Computed values

Crystal	Symmetry	Case	Functional	Remark	Result	experiment
FeGe₅N₆O₃	P1	far configuration	HSE	-	unit cell dimension a 7.517 Å; b-axis length 7.613 Å; lattice parameter c 7.802 Å; closest separation of the Fe atom pair 5.175 Å	-
SbBrO₂F₆	P2/c	-	r²SCAN+rVV10	-	E_f -1.58 eV/atom	-
RbCoBiCl₆	P312	collinear AFM, moments changing sign from one (0001) plane to the next	r²SCAN	-	largest on-site spin moment 2.602 μB	-
amorphous CaSnO3 on 4H-SiC	-	-	dielectric-dependent PBE0	a learned potential made the glass	calculated electronic band gap of the insulating layer 4.168 eV	-
LaPdSi₂	Cmcm	-	r²SCAN	-	resistivity–mean free path product along the worst axis 26.6 ×10⁻¹⁶ Ω m²	-
α-nitrogen (N)	-	at 3 gigapascals	PBEsol+D3(BJ)	-	calculated lowest direct band-gap energy E_dir 6.681 eV	N2 (Pa-3): optical gap = 8.5 eV (film, 6 K, VUV absorption)
InCuHfS₃	P2₁/m	-	PET-OMat-S (machine-learned potential)	-	E_f -0.95 eV/atom	-
Ti₃AuAl₂	P4/mmm	using the Ti₃CuAl₂ cell parameters	GGA-PBEsol	-	resistivity ρ at 300 K 23.2 micro-ohm cm	-